Simulation summary

Calculations on RhPtO4 (space group Cmmm) with HSE06 hybrid DFT yield a largest absolute integrated magnetization in any Rh atomic sphere of 0.45 Bohr magnetons. Calculations on Rb3Zn2F8 (space group R-3m) with HSE06 hybrid DFT yield a largest absolute integrated magnetization in any F atomic sphere of 0.12 Bohr magnetons. Measurements on Ti4Cu3CaO12 (Im-3) find an ordered moment of 0.796 μB (for Cu, at 2 K, by neutron diffraction, on a single crystal). With HSE06 hybrid DFT, we obtain for CCTO (Ti4Cu3CaO12) a largest absolute integrated magnetization in any Cu atomic sphere of 0.74 Bohr magnetons. Calculations on MnGe2F6 (space group C2/c) with HSE06 hybrid DFT yield a largest absolute integrated magnetization in any Mn atomic sphere of 4.26 Bohr magnetons. When CuFeO2 (R-3m) is measured, the ordered moment is 4.4 μB (for Fe, by neutron diffraction). With HSE06 hybrid DFT, we obtain for delafossite CuFeO2 (space group R-3m) a largest absolute integrated magnetization in any Fe atomic sphere of 4.05 Bohr magnetons and a largest absolute integrated magnetization in any O atomic sphere of 0.26 Bohr magnetons. With HSE06 hybrid DFT, we obtain for RhLiF5 (space group C2/c) a largest absolute integrated magnetization in any Rh atomic sphere of 0.59 Bohr magnetons. With HSE06 hybrid DFT, we obtain for ScMnNaF6 (space group P4_2nm) a largest absolute integrated magnetization in any Mn atomic sphere of 4.28 Bohr magnetons. With HSE06 hybrid DFT, we obtain for CeTlRb2Cl6 (space group P2_1/c) a largest absolute integrated magnetization in any Ce atomic sphere of 0.98 Bohr magnetons. With HSE06 hybrid DFT, we obtain for NiBiKBr6 (space group P312) a largest absolute integrated magnetization in any Ni atomic sphere of 1.67 Bohr magnetons. Calculations on CoMnP2O7 (space group P1) with HSE06 hybrid DFT yield a largest absolute integrated magnetization in any Mn atomic sphere of 4.26 Bohr magnetons and a largest absolute integrated magnetization in any Co atomic sphere of 2.65 Bohr magnetons. With HSE06 hybrid DFT, we obtain for CoKCs2F6 (space group Immm) a largest absolute integrated magnetization in any Co atomic sphere of 3.22 Bohr magnetons and a largest absolute integrated magnetization in any F atomic sphere of 0.10 Bohr magnetons. With HSE06 hybrid DFT, we obtain for TaMnSr2O6 (space group P2_1/c) a largest absolute integrated magnetization in any Mn atomic sphere of 3.31 Bohr magnetons. With HSE06 hybrid DFT, we obtain for HfAg3Cl8 (space group C222) a largest absolute integrated magnetization in any Ag atomic sphere of 0.15 Bohr magnetons and a largest absolute integrated magnetization in any Cl atomic sphere of 0.14 Bohr magnetons. With HSE06 hybrid DFT, we obtain for ZnV2O9P2 (space group Pnma) a largest absolute integrated magnetization in any V atomic sphere of 1.56 Bohr magnetons. With HSE06 hybrid DFT, we obtain for (H3O)Fe(H5O2)F5·2H2O (space group Pc) a largest absolute integrated magnetization in any Fe atomic sphere of 4.10 Bohr magnetons. Calculations on Ce3B2O6Cl3 (space group P6_3/m) with HSE06 hybrid DFT yield a largest absolute integrated magnetization in any Ce atomic sphere of 0.95 Bohr magnetons. With HSE06 hybrid DFT, we obtain for MnSr4F10 (space group I4/m) a largest absolute integrated magnetization in any Mn atomic sphere of 4.49 Bohr magnetons. Calculations on KNiAl2(PO4)3·2H2O (space group C2/c) with HSE06 hybrid DFT yield a largest absolute integrated magnetization in any Ni atomic sphere of 1.74 Bohr magnetons. With HSE06 hybrid DFT, we obtain for UGaLiBr6 (space group P-31c) a largest absolute integrated magnetization in any U atomic sphere of 1.93 Bohr magnetons. Calculations on Ba12V4O19 (space group C2/m) with HSE06 hybrid DFT yield a largest absolute integrated magnetization in any V atomic sphere of 0.89 Bohr magnetons. With HSE06 hybrid DFT, we obtain for Li2GeVO5 (space group P4/nmm) a largest absolute integrated magnetization in any V atomic sphere of 0.71 Bohr magnetons. With HSE06 hybrid DFT, we obtain for Co2CuLa3O9 (space group P-3c1) a largest absolute integrated magnetization in any Co atomic sphere of 2.27 Bohr magnetons, a largest absolute integrated magnetization in any Cu atomic sphere of 0.94 Bohr magnetons and a largest absolute integrated magnetization in any O atomic sphere of 0.15 Bohr magnetons. With HSE06 hybrid DFT, we obtain for ZnTi2P3O12 (space group R-3c) a largest absolute integrated magnetization in any Ti atomic sphere of 0.36 Bohr magnetons. With HSE06 hybrid DFT, we obtain for FeAgGdBaO5 (space group P4mm) a largest absolute integrated magnetization in any Gd atomic sphere of 6.91 Bohr magnetons, a largest absolute integrated magnetization in any Fe atomic sphere of 3.73 Bohr magnetons, a largest absolute integrated magnetization in any Ag atomic sphere of 0.33 Bohr magnetons and a largest absolute integrated magnetization in any O atomic sphere of 0.26 Bohr magnetons. With HSE06 hybrid DFT, we obtain for NiGdO3 (space group R-3c) a largest absolute integrated magnetization in any Gd atomic sphere of 6.87 Bohr magnetons and a largest absolute integrated magnetization in any Ni atomic sphere of 1.16 Bohr magnetons. With HSE06 hybrid DFT, we obtain for RbKUCl6 (space group P-31c) a largest absolute integrated magnetization in any U atomic sphere of 1.88 Bohr magnetons. Calculations on RuMnCa2O6 (space group P2_1/c) with HSE06 hybrid DFT yield a largest absolute integrated magnetization in any Mn atomic sphere of 3.24 Bohr magnetons, a largest absolute integrated magnetization in any Ru atomic sphere of 1.53 Bohr magnetons and a largest absolute integrated magnetization in any O atomic sphere of 0.11 Bohr magnetons. With HSE06 hybrid DFT, we obtain for WNb2Se4S2 (space group P3m1) a largest absolute integrated magnetization in any Nb atomic sphere of 0.55 Bohr magnetons. Calculations on CuCs4P2Cl12 (space group C2/m) with HSE06 hybrid DFT yield a largest absolute integrated magnetization in any Cu atomic sphere of 0.62 Bohr magnetons. With HSE06 hybrid DFT, we obtain for La2Ni4IrSb3 (space group P-4m2) a largest absolute integrated magnetization in any Ni atomic sphere of 0.72 Bohr magnetons and a largest absolute integrated magnetization in any Ir atomic sphere of 0.46 Bohr magnetons. Calculations on FeCuCl4 (space group P-42c) with HSE06 hybrid DFT yield a largest absolute integrated magnetization in any Fe atomic sphere of 3.91 Bohr magnetons, a largest absolute integrated magnetization in any Cl atomic sphere of 0.14 Bohr magnetons and a largest absolute integrated magnetization in any Cu atomic sphere of 0.12 Bohr magnetons. Calculations on Li2Ni3RhO8 (space group C2/m) with HSE06 hybrid DFT yield a largest absolute integrated magnetization in any Ni atomic sphere of 1.61 Bohr magnetons and a largest absolute integrated magnetization in any Rh atomic sphere of 0.52 Bohr magnetons.